Calculations on tetragonal Pa$_2$Rb$_3$S$_5$Cl$_2$ (space group I4/mmm) with r²SCAN+rVV10 yield an energy above hull of 64 meV/atom, a cohesive energy of 4.79 eV/atom, a states at Fermi level of 0.93 per eV per atom, an unenhanced Sommerfeld coefficient of 26.3 mJ/(mol K²), a density of 4.18 g/cm³ and a formation energy with spin-orbit coupling of -1.946 eV/atom.
Calculations on Mg2Pd3As2 (space group C2/m) with r2SCAN yield an energy above hull of 55 meV/atom, a cohesive energy of 3.62 eV/atom, a states at Fermi level of 0.35 per eV per atom, an unenhanced Sommerfeld coefficient of 5.81 mJ/(mol K²) and a density of 7.25 g/cm³.
Calculations on Si$_{27.9}$Mg$_{6.8}$B$_3$O$_{53}$N$_{9.4}$ glass with r²SCAN+rVV10 (remark: a learned potential made the glass; the cells have voids) yield a vibrational entropy at 300 K of 1.62 k_B per atom and a zero-point energy of 103 meV/atom.
With PET-OMAD-S (machine-learned potential), we obtain for tetragonal zirconium aluminum carbide (ZrAlC$_2$) (space group P4/mmm) an entropy at 298.15 K of 73.64 J/(mol K).
Calculations on IGZO glass (Zn:In:Ga = 57:29:14) with r²SCAN+rVV10 (remark: a learned potential made the glass) yield a vibrational entropy at 300 K of 2.73 k_B per atom and a zero-point energy of 59.9 meV/atom.
With PBEsol+DMFT, we obtain for rhombohedral titanium tin tantalum sulfide (TiSnTaS$_6$) (space group R3) (-0.8% (0001) biaxial strain) an electronic heat capacity coefficient γ of 3.960 mJ/(mol K²).
Calculations on tetragonal lanthanum tin germanide (LaSn$_2$Ge) (space group P4/mmm) with r2SCAN yield an energy above hull of 80 meV/atom, a cohesive energy of 4.07 eV/atom, a states at Fermi level of 0.57 per eV per atom, an unenhanced Sommerfeld coefficient of 5.40 mJ/(mol K²), a density of 7.24 g/cm³ and a formation energy with spin-orbit coupling of -0.488 eV/atom.
With PBEsol+DMFT, we obtain for tetragonal Ru$_7$Ir intermetallic (space group I4/mmm) an electronic heat capacity coefficient γ of 21.400 mJ/(mol K²).
Calculations on rhombohedral actinium platinum hydride (AcPtH$_2$) (space group R$\bar{3}$m) with r2SCAN yield an energy above hull of 0.0 meV/atom, a cohesive energy of 4.28 eV/atom, a states at Fermi level of 0.33 per eV per atom, an unenhanced Sommerfeld coefficient of 3.12 mJ/(mol K²), a density of 10.22 g/cm³ and a formation energy with spin-orbit coupling of -0.798 eV/atom.
Calculations on BaZrWO6 (space group P-31c) with r2SCAN yield a vibrational entropy (50 K) of 28.8 J/(mol K), a vibrational entropy (100 K) of 71.1 J/(mol K), a vibrational entropy (200 K) of 146.7 J/(mol K), a vibrational entropy (298 K) of 208.8 J/(mol K), a vibrational entropy (600 K) of 343.8 J/(mol K) and a vibrational entropy (1000 K) of 452.7 J/(mol K).
Calculations on orthorhombic Ni$_4$Cu$_9$Al$_{11}$ intermetallic (space group Cmmm) with r2SCAN yield an energy above hull of 88 meV/atom, a cohesive energy of 4.20 eV/atom, a states at Fermi level of 0.22 per eV per atom, an unenhanced Sommerfeld coefficient of 12.7 mJ/(mol K²) and a density of 6.03 g/cm³.
With r2SCAN, we obtain for monoclinic Mn$_2$YBC (space group Cm) an energy above hull of 54 meV/atom, a cohesive energy of 5.22 eV/atom, a states at Fermi level of 0.28 per eV per atom, an unenhanced Sommerfeld coefficient of 3.30 mJ/(mol K²) and a density of 5.99 g/cm³.
With r2SCAN, we obtain for CaPt2Al3 (space group C2/m) an energy above hull of 65 meV/atom, a cohesive energy of 5.01 eV/atom, a states at Fermi level of 0.40 per eV per atom, an unenhanced Sommerfeld coefficient of 5.64 mJ/(mol K²), a density of 7.40 g/cm³ and a formation energy with spin-orbit coupling of -0.961 eV/atom.
With r2SCAN, we obtain for Co3IrAl4 (space group P4/mmm) an energy above hull of 15 meV/atom, a cohesive energy of 5.12 eV/atom, a states at Fermi level of 0.22 per eV per atom, an unenhanced Sommerfeld coefficient of 4.16 mJ/(mol K²), a density of 8.30 g/cm³ and a formation energy with spin-orbit coupling of -0.655 eV/atom.
Calculations on HfTiBi4 (space group I422) with r²SCAN+rVV10 yield an energy above hull of 9 meV/atom, a cohesive energy of 3.83 eV/atom, a states at Fermi level of 0.36 per eV per atom, an unenhanced Sommerfeld coefficient of 5.10 mJ/(mol K²), a density of 11.8 g/cm³ and a formation energy with spin-orbit coupling of -0.158 eV/atom.
Calculations on Fe-Co-B glass (24 at.% Co and 10 at.% B, balance Fe) with r2SCAN (remark: a learned potential made the glass) yield a vibrational entropy at 300 K of 3.30 k_B per atom and a zero-point energy of 42.4 meV/atom.
With r2SCAN, we obtain for monoclinic Mg$_5$Zn intermetallic (space group Cm) an energy above hull of 41 meV/atom, a cohesive energy of 1.67 eV/atom, a states at Fermi level of 0.33 per eV per atom, an unenhanced Sommerfeld coefficient of 4.68 mJ/(mol K²) and a density of 2.48 g/cm³.
Calculations on monoclinic Ce$_4$CNCl$_2$ (space group P2/m) with r2SCAN yield an energy above hull of 0.0 meV/atom, a cohesive energy of 5.40 eV/atom, a states at Fermi level of 0.49 per eV per atom, an unenhanced Sommerfeld coefficient of 9.28 mJ/(mol K²) and a density of 6.42 g/cm³.
Calculations on hexagonal La$_5$Ag$_3$ intermetallic (space group P6$_3$/mcm) with r2SCAN yield an energy above hull of 45 meV/atom, a cohesive energy of 3.69 eV/atom, a states at Fermi level of 1.15 per eV per atom, an unenhanced Sommerfeld coefficient of 21.60 mJ/(mol K²) and a density of 6.84 g/cm³.
With PBEsol+DMFT, we obtain for tetragonal Hf$_2$ZrRh intermetallic (space group P4/mmm) an electronic heat capacity coefficient γ of 9.004 mJ/(mol K²).
With PBEsol+DMFT, we obtain for orthorhombic CuSr$_2$SO$_2$ (space group Immm) an electronic heat capacity coefficient γ of 1.920 mJ/(mol K²).
Calculations on NbGe2 (space group I4/mmm) with PBEsol+DMFT yield an electronic heat capacity coefficient γ of 2.292 mJ/(mol K²). In the lab, NbGe2 (P6222) shows a Sommerfeld coefficient of 7.35 mJ/(mol K²) (by heat capacity, on a single crystal).
Calculations on orthorhombic HfRu$_4$Al$_3$ intermetallic (space group Pmmm) with r2SCAN yield an energy above hull of 18 meV/atom, a cohesive energy of 6.03 eV/atom, a states at Fermi level of 0.73 per eV per atom, an unenhanced Sommerfeld coefficient of 13.76 mJ/(mol K²), a density of 9.69 g/cm³ and a formation energy with spin-orbit coupling of -0.743 eV/atom.
With r²SCAN+rVV10, we obtain for rhombohedral strontium iridium germanide (Sr$_2$IrGe) (space group R3m) an energy above hull of 67 meV/atom, a cohesive energy of 4.40 eV/atom, a states at Fermi level of 0.76 per eV per atom, an unenhanced Sommerfeld coefficient of 7.16 mJ/(mol K²), a density of 5.62 g/cm³ and a formation energy with spin-orbit coupling of -0.511 eV/atom.
With PBEsol+DMFT, we obtain for orthorhombic Al$_3$Cu$_2$NiHfSc$_2$ (space group Amm2) (+1.2% (001) biaxial strain) an electronic heat capacity coefficient γ of 13.671 mJ/(mol K²).
Calculations on monoclinic La$_6$Rh$_2$In intermetallic (space group C2/m) with r2SCAN yield an energy above hull of 60 meV/atom, a cohesive energy of 4.62 eV/atom, a states at Fermi level of 0.79 per eV per atom, an unenhanced Sommerfeld coefficient of 16.65 mJ/(mol K²) and a density of 7.17 g/cm³.
Calculations on tetragonal ScMgPd$_2$ intermetallic (space group P4/mmm) with r2SCAN yield an energy above hull of 0.0 meV/atom, a cohesive energy of 4.32 eV/atom, a states at Fermi level of 0.43 per eV per atom, an unenhanced Sommerfeld coefficient of 4.04 mJ/(mol K²) and a density of 6.94 g/cm³.
Calculations on orthorhombic lanthanum yttrium boride (LaY$_3$B$_{24}$) (space group Pmmm) with r2SCAN yield an energy above hull of 11 meV/atom, a cohesive energy of 6.39 eV/atom, a states at Fermi level of 0.12 per eV per atom, an unenhanced Sommerfeld coefficient of 7.8 mJ/(mol K²) and a density of 3.99 g/cm³.
With r2SCAN, we obtain for cubic strontium germanide (Sr$_2$Ge) (space group Fm$\bar{3}$m) a lowest optical phonon at the zone centre (negative if imaginary) of 120.5 cm⁻¹, a mean linear thermal expansion coefficient at 300 K of 15.03 10⁻⁶/K, a mean Grüneisen parameter at 300 K of 1.250, a heat capacity at constant pressure at 300 K of 74.43 J/(mol K) and an entropy at 298.15 K of 132.36 J/(mol K).
With r2SCAN, we obtain for monoclinic MoEuO$_4$F (space group P2$_1$/c) a vibrational entropy (50 K) of 14.0 J/(mol K), a vibrational entropy (100 K) of 46.9 J/(mol K), a vibrational entropy (200 K) of 109.9 J/(mol K), a vibrational entropy (298 K) of 159.6 J/(mol K), a vibrational entropy (600 K) of 264.6 J/(mol K) and a vibrational entropy (1000 K) of 348.6 J/(mol K).
Calculations on orthorhombic ScRuPtAl intermetallic (space group Pmmm) with r2SCAN yield an energy above hull of 17 meV/atom, a cohesive energy of 5.93 eV/atom, a states at Fermi level of 0.18 per eV per atom, an unenhanced Sommerfeld coefficient of 1.72 mJ/(mol K²), a density of 10.08 g/cm³ and a formation energy with spin-orbit coupling of -1.015 eV/atom.
With r2SCAN, we obtain for cubic yttrium nickel germanide (Y$_{12}$Ni$_6$Ge) (space group Im$\bar{3}$) an energy above hull of 25 meV/atom, a cohesive energy of 4.63 eV/atom, a states at Fermi level of 0.89 per eV per atom, an unenhanced Sommerfeld coefficient of 39.9 mJ/(mol K²) and a density of 5.48 g/cm³.